SrAuGa [#194]
functional: r2SCAN meta-GGA
E_above_hull: 27 meV/atom
E_coh per atom: 3.38 eV per atom
electronic DOS g(EF): 0.56 per eV per atom
bare linear specific-heat coefficient γb: 3.99 mJ/(mol K²)
density: 7.77 g/cm³
spin-orbit-corrected formation energy per atom: -0.714 eV per atom

HfNb2Al [P4/mmm]
functional: r2SCAN meta-GGA
E_above_hull: 64 meV/atom
E_coh per atom: 5.91 eV per atom
electronic DOS g(EF): 0.94 per eV per atom
bare linear specific-heat coefficient γb: 8.88 mJ/(mol K²)
density: 8.85 g/cm³
spin-orbit-corrected formation energy per atom: -0.209 eV per atom

gallium arsenide (GaAs) [#194]
functional: DFT (PBEsol)
softest optical mode frequency at q = 0 (negative if unstable): 90.09 cm^-1
average linear CTE at 300 K: 19.90 ppm/K
linear thermal expansivity normal to the c-axis at 300 K: 15.97 ppm/K
c-axis coefficient of thermal expansion (CTE) at 300 K: 27.75 ppm/K
macroscopic Grüneisen parameter at 300 K: 2.202
Cp (300 K): 50.98 J/(mol K)
experiment: GaAs (F-43m): linear thermal expansion coefficient = 5.73 10⁻⁶/K (300 K), Grüneisen parameter = 0.75 (high-temperature value, thermal expansion), heat capacity = 46.2 J/(mol K) (298.15 K, evaluated compilation); GaAs (cubic, F-43m): linear thermal expansion coefficient = 5.9 10⁻⁶/K; GaAs (zincblende, F-43m): linear thermal expansion coefficient = 5.75 10⁻⁶/K (300 K)

TiSi2N4 [#164]
functional: PET-MAD, harmonic, at constant volume, on a structure that the potential relaxed and DFT didn't
harmonic vibrational heat capacity at T = 298 K using a machine-learning force field (MLFF): 102.9 J/(mol K)

FeCoNi4 [#11]
functional: r2SCAN meta-GGA
E_above_hull: 47 meV/atom
E_coh per atom: 4.71 eV per atom
electronic DOS g(EF): 0.99 per eV per atom
bare linear specific-heat coefficient γb: 14.04 mJ/(mol K²)
density: 8.99 g/cm³

Cs2Sr2BiSb [#99]
functional: r2SCAN+rVV10
entropy of lattice vibrations at 50 K: 88.8 J/(mol K)
entropy of lattice vibrations at 100 K: 172.8 J/(mol K)
entropy of lattice vibrations at 200 K: 270.6 J/(mol K)
entropy of lattice vibrations at 298 K: 328.8 J/(mol K)
entropy of lattice vibrations at 600 K: 433.2 J/(mol K)
entropy of lattice vibrations at 1000 K: 509.4 J/(mol K)

MnSnS2 [#166]
functional: r2SCAN meta-GGA
E_above_hull: 195 meV/atom
E_coh per atom: 3.71 eV per atom
electronic DOS g(EF): 0.45 per eV per atom
bare linear specific-heat coefficient γb: 4.24 mJ/(mol K²)
density: 4.63 g/cm³
spin-orbit-corrected formation energy per atom: -0.606 eV per atom

YScRuO6 [P-31c]
functional: r2SCAN meta-GGA
E_above_hull: 84 meV/atom
E_coh per atom: 6.02 eV per atom
electronic DOS g(EF): 0.38 per eV per atom
bare linear specific-heat coefficient γb: 8.10 mJ/(mol K²)
density: 4.85 g/cm³